DFT results

PBEsol+DMFT predicts that cubic ZrRuCoGa (space group F-43m, #216) has an electronic heat capacity coefficient γ of 1.228 mJ/(mol K²). r2SCAN, harmonic, at constant volume predicts that cubic Sm4MgGa6Al6 (space group Im-3m, #229) has a harmonic heat capacity at 298 K by r2SCAN of 398 J/(mol K). DFT-r2SCAN predicts that rhombohedral Sc4RuZnGa2 (space group R-3m, #166) has an energy above hull of 7 meV/atom, a cohesive energy of 4.32 eV/atom, a states at Fermi level of 0.44 per eV per atom, an unenhanced Sommerfeld coefficient of 8.24 mJ/(mol K²) and a density of 5.64 g/cm³. DFT-r2SCAN predicts that Ba2ZnAl4Si3 (space group P-4m2) has an energy above hull of 73 meV/atom, a cohesive energy of 3.67 eV/atom, a states at Fermi level of 0.25 per eV per atom, an unenhanced Sommerfeld coefficient of 5.9 mJ/(mol K²) and a density of 4.05 g/cm³. PET-OMAD-S (machine-learned potential) predicts that tetragonal Ru2CuAl (space group P4/mmm, #123) has a lowest optical phonon at the zone centre (negative if imaginary) of 47.49 cm⁻¹, a mean linear thermal expansion coefficient at 300 K of 9.883 10⁻⁶/K, a mean Grüneisen parameter at 300 K of 2.170, a heat capacity at constant pressure at 300 K of 92.52 J/(mol K) and an entropy at 298.15 K of 115.00 J/(mol K). DFT-r2SCAN gives monoclinic Ni7In3 (space group C2/m, #12) an energy above hull of 96 meV/atom, a cohesive energy of 4.01 eV/atom, a states at Fermi level of 0.49 per eV per atom, an unenhanced Sommerfeld coefficient of 11.5 mJ/(mol K²) and a density of 9.55 g/cm³. a learned potential, harmonic, on a structure that the potential relaxed and DFT didn't gives monoclinic Nd2O2(O2) (space group C2/m, #12) a ratio of the lowest phonon gap's upper edge to its lower (1 if there is no gap) by a learned potential of 1.57, a zero-point energy by a learned potential of 57.3 meV per atom and a vibrational entropy at 298 K by a learned potential of 131.4 J/(mol K). DFT-r2SCAN gives monoclinic RhPdAl4 (space group C2/m, #12) an energy above hull of 73 meV/atom, a cohesive energy of 4.71 eV/atom, a states at Fermi level of 0.16 per eV per atom, an unenhanced Sommerfeld coefficient of 2.34 mJ/(mol K²) and a density of 6.13 g/cm³. DFT-r2SCAN predicts that tetragonal TiPd2 (space group I4/mmm, #139) has an energy above hull of 0.0 meV/atom, a cohesive energy of 4.94 eV/atom, a states at Fermi level of 0.65 per eV per atom, an unenhanced Sommerfeld coefficient of 4.62 mJ/(mol K²) and a density of 9.48 g/cm³. Experimentally, NiI2 (R-3m) has a standard entropy of 139 J/(mol K). r2SCAN+U+rVV10 gives CdCl2-type nickel iodide (NiI2) a vibrational entropy (50 K) of 21.6 J/(mol K), a vibrational entropy (100 K) of 55.8 J/(mol K), a vibrational entropy (200 K) of 101.7 J/(mol K), a vibrational entropy (298 K) of 130.5 J/(mol K), a vibrational entropy (600 K) of 182.1 J/(mol K) and a vibrational entropy (1000 K) of 219.9 J/(mol K). PBEsol+DMFT predicts that MoAs2 (space group Cmc21) (+2% biaxial strain in the (001) plane) has an electronic heat capacity coefficient γ of 1.923 mJ/(mol K²). PBEsol+DMFT gives orthorhombic Nb2MoWPt2Al10 (space group Fmm2, #42) (at 5 GPa) an electronic heat capacity coefficient γ of 15.68 mJ/(mol K²). Measurements on HgSe (F-43m) find a cohesive energy of 344 kJ/mol (heats of formation), a density of 8.25 g/cm³ (300 K) and a formation enthalpy of -10.35 kcal/mol (298 K). r2SCAN+rVV10 predicts that orthorhombic mercury selenide (HgSe) (space group Pmmn, #59) has an energy above hull of 77 meV/atom, a cohesive energy of 1.90 eV/atom, a states at Fermi level of 0.001 per eV per atom, an unenhanced Sommerfeld coefficient of 0.008 mJ/(mol K²), a density of 8.33 g/cm³ and a formation energy with spin-orbit coupling of -0.188 eV/atom. DFT-r2SCAN predicts that La2Pt6GaSi (space group Pmmn) has an energy above hull of 28 meV/atom, a cohesive energy of 6.03 eV/atom, a states at Fermi level of 0.46 per eV per atom, an unenhanced Sommerfeld coefficient of 10.9 mJ/(mol K²), a density of 12.88 g/cm³ and a formation energy with spin-orbit coupling of -1.045 eV/atom. DFT-r2SCAN predicts that CuGaSe2 (space group P42/m) has an entropy at 298.15 K of 161.24 J/(mol K). PBEsol+DMFT gives RhCo3Ag3Cu (space group P-4m2) (-2.25% biaxial strain in the (110) plane) an electronic heat capacity coefficient γ of 181.12 mJ/(mol K²). r2SCAN+rVV10 gives orthorhombic SbTe2 (space group Cmce, #64) an energy above hull of 68 meV/atom, a cohesive energy of 2.64 eV/atom, a states at Fermi level of 0.49 per eV per atom, an unenhanced Sommerfeld coefficient of 3.48 mJ/(mol K²), a density of 6.63 g/cm³ and a formation energy with spin-orbit coupling of -0.037 eV/atom. r2SCAN, harmonic, at constant volume gives tetragonal lithium calcium germanate (Li2CaGeO4) (space group I-42m, #121) a harmonic heat capacity at 298 K by r2SCAN of 145.6 J/(mol K). DFT-r2SCAN predicts that rhombohedral TaPd12Cu6 (space group R-3, #148) has an energy above hull of 33 meV/atom, a cohesive energy of 4.42 eV/atom, a states at Fermi level of 0.36 per eV per atom, an unenhanced Sommerfeld coefficient of 16.0 mJ/(mol K²), a density of 11.45 g/cm³ and a formation energy with spin-orbit coupling of -0.184 eV/atom. PBEsol+DMFT gives orthorhombic VGa (space group Cmcm, #63) (-1.5% biaxial strain in the (001) plane) an electronic heat capacity coefficient γ of 3.026 mJ/(mol K²). DFT-r2SCAN predicts that monoclinic AgCuF4 (space group P2_1/c, #14) has a vibrational entropy (50 K) of 16.8 J/(mol K), a vibrational entropy (100 K) of 52.8 J/(mol K), a vibrational entropy (200 K) of 118.8 J/(mol K), a vibrational entropy (298 K) of 168.0 J/(mol K), a vibrational entropy (600 K) of 265.2 J/(mol K) and a vibrational entropy (1000 K) of 340.2 J/(mol K). Measurements on Ta2AlC (211 MAX phase, P63/mmc) find a Sommerfeld coefficient of 7.08 mJ/(mol K²) (low-temperature heat capacity). Measurements on Ta2AlC (P63/mmc) find a density of 11.82 g/cm³. DFT-r2SCAN gives Ta2AlC (space group R3m) an energy above hull of 17 meV/atom, a cohesive energy of 7.36 eV/atom, a states at Fermi level of 0.31 per eV per atom, an unenhanced Sommerfeld coefficient of 2.92 mJ/(mol K²), a density of 11.65 g/cm³ and a formation energy with spin-orbit coupling of -0.586 eV/atom. DFT-r2SCAN predicts that tetragonal LaTa2Ir2 (space group I4/mmm, #139) has an energy above hull of 0.0 meV/atom, a cohesive energy of 7.50 eV/atom, a states at Fermi level of 0.64 per eV per atom, an unenhanced Sommerfeld coefficient of 7.50 mJ/(mol K²), a density of 13.83 g/cm³ and a formation energy with spin-orbit coupling of -0.699 eV/atom. When AlH3 (R-3c) is measured, the standard entropy is 30 J/(mol K) (298.15 K, evaluated compilation). DFT-r2SCAN predicts that γ-aluminum hydride (AlH3) has a vibrational entropy (50 K) of 1.2 J/(mol K), a vibrational entropy (100 K) of 6.0 J/(mol K), a vibrational entropy (200 K) of 18.4 J/(mol K), a vibrational entropy (298 K) of 31.6 J/(mol K), a vibrational entropy (600 K) of 68.4 J/(mol K) and a vibrational entropy (1000 K) of 107.2 J/(mol K).